First-principles data

| compound | space group | case | theory | remark | result | lab value |
|---|---|---|---|---|---|---|
| Ge₃O₄F₄ | P2₁/c | - | r2SCAN+rVV10 | - | modulus of rigidity (G) 48 GPa; elastic modulus 120 GPa | - |
| Ag/Pd(100) (T = 380 K, F = 100 ML/s) | - | - | PBE hop and exchange barriers with kinetic Monte Carlo | - | atoms exchanged into the seed 0.0 % | - |
| Al2SeS | P63mc | sheet, 2 layers | optB88-vdW | - | cleavage energy 0.3 J m-2 | - |
| Na₈S₃O | Pm-3m | - | PBEsol | - | one-third of the trace of the high-frequency dielectric tensor 3.577; polarization-averaged long-wavelength refractive index 1.891; refractive index difference ne − no 0.000 | - |
| thallium hexachlorozirconate (Tl₂ZrCl₆) | P2₁/c | - | r2SCAN+rVV10 | - | V/N 27 A^3/atom | - |
| MgAl2As2S4 | P-3m1 | temperature: 300 | r2SCAN+rVV10 | - | maximum over directions of the lattice thermal conductivity (LTC) at 300 K using r²SCAN with a dispersion correction 31.4 W/(m·K); mean κ_lat at 300 K with no phonon–isotope scattering (r2SCAN phonon BTE) 21.39 W/(m·K); relative weight of four-phonon processes in the scattering of heat-conducting phonons at 300 K (r2SCAN Boltzmann transport) 9 %; thermal-conductivity-weighted median phonon mean free path at 300 K from r2SCAN BTE calculations 75.5 nm | - |
| BeIn₂Te₄ | I-42m | - | r2SCAN+rVV10 | - | magnetization M 0.0 μB/atom | - |
| Ba₂H₂S | P-3m1 | - | LDA | - | TD-DFT optical penetration depth δp at λ = 30.4 nm 82.3 nm; TD-DFT optical penetration depth δp at λ = 58.4 nm 7.5 nm; R(30.4 nm) from TDDFT 0.41 %; R(58.4 nm) from TDDFT 9.4 %; ratio of the absorption depth at 30.4 nm to that at 58.4 nm 10.9 | - |
| CsCl-type muriate of potash | - | - | PBE+D3(BJ) | - | V/N 27 A^3/atom | KCl (Fm-3m): volume 30.94 Å³/atom (diffraction) |
| TlAcO₃ | Pnma | - | r²SCAN | - | ρ_calc 9.98 g/cc; decomposition energy (negative if stable) -1 meV atom⁻¹; E_coh 5.05 eV/atom | - |
| GdFeNi₅Si₄ | Amm2 | - | r²SCAN | - | maximum on-site magnetic moment 7.07 Bohr magnetons; μ_0M_s 0.00 T; modulus of the electron spin polarization P(EF) 0.0 %; FM stabilisation energy against the most favourable competing order -26 meV per magnetic atom | - |
| KAs₂Te | P2₁/m | - | r2SCAN+rVV10 | - | energy liberated on incorporation of O₂ 4.89 eV per molecule; first-step gravimetric O₂ capacity 3.4 % | - |
| L12 trinickel silicide | - | under 1.5 GPa | r²SCAN | - | V/N 10 A^3/atom | - |
| Cu₃MnFeS₄ | F-43m | - | r²SCAN | - | magnetization M 0.0 μB/atom | - |
| Yb₂Y₂Sb₃ | I2₁3 | - | a learned potential, at 300 K with vibrations, on a structure that the potential relaxed and DFT didn't | - | vibrationally corrected equilibrium volume at 300 K (machine learning interatomic potential) 28.35 A^3/atom | - |
| SrGe₂S₅ | Fdd2 | - | r²SCAN | - | theoretical VBM–CBM gap 2.3 eV | - |
| CrVO4-type InPO4 | Cmcm | - | r2SCAN+rVV10 | - | ρ_calc 4.85 g/cc; E_coh 5.23 eV/atom | density 4.9 g/cm³ |
| MoAsBr | R3m | nanosheet, 1-layer | PET-MAD-S 1.6+D3(BJ) (machine-learned potential) | - | cleavage energy 0.6 J m-2 | - |
| K2NaAlAs2 | Ibam | - | r2SCAN+rVV10 | - | ρ_calc 2.89 g/cc; decomposition energy (negative if stable) -64 meV atom⁻¹; E_coh 2.87 eV/atom | density 2.85 g/cm³ (orthorhombic, X-ray density) |
| columbium carbide (NbC) | P-6m2 | - | optB88-vdW | - | softest optical mode frequency at q = 0 (negative if unstable) 464.1 cm⁻¹ | - |
| yttrium(III) fluoride (YF₃) | P-3m1 | - | HSE06 | - | formation enthalpy -4.3 eV/atom | YF3 (orthorhombic, Pnma): formation enthalpy -1718 kJ/mol, or -4.451 eV/atom |
| Cs₂LiScBr₆ | Fm-3m | - | diffusion Monte Carlo on cohesion (with LDA's fixed nodes) | - | DMC atomization energy per atom 3.57 eV/atom | - |
| BaV2F7 | C2/c | - | r²SCAN | - | ρ_calc 4.61 g/cc; E_coh 5.30 eV/atom; Fermi-level density of states 0.29 per eV per atom | - |
| Ni₂SbTe₂ | P6₃/mmc | - | r2SCAN+rVV10 | - | magnetization M 0.0 μB/atom | - |
| Co₅Ru₁₃H₂ | P3m1 | - | PBEsol | the magnetic order is undecided | magnetization M 0.4 μB/atom | - |
| ZrPtH | P4/nmm | - | PBEsol | - | ρ_calc 12.22 g/cc; Fermi-level density of states 0.30 per eV per atom | - |
| PbSnO2 | P4mm | sheet, 4 layers | LDA | - | cleavage energy 0.8 J m-2 | - |
| CaLa₂TiO₆ | P2₁/c | - | r²SCAN | - | ρ_calc 5.65 g/cc; decomposition energy (negative if stable) 6 meV atom⁻¹; E_coh 6.75 eV/atom | - |
| Ba₄O(IO₆)(OH) | Amm2 | - | derived from G₀W₀@HSE06 | - | G0W0 correction to the HSE06 band gap 0.87 eV | - |
| Sr2CrTaO6 | Fm-3m | - | r²SCAN | - | ρ_calc 6.83 g/cc; E_coh 6.36 eV/atom | - |
| titanium (Ti) | P6/mmm | -0.5% strain applied along the [1-100] axis | PET-OMAD-S (machine-learned potential) | - | V/N 16 A^3/atom | unstrained Ti (P63/mmc): volume 17.64 Å³/atom (diffraction) |
| TiWIrAl | F-43m | - | PBEsol | - | softest optical mode frequency at q = 0 (negative if unstable) 122.9 cm⁻¹; e-ph coupling constant 0.640; conduction-electron mean free path at 300 K 2.741 nm | - |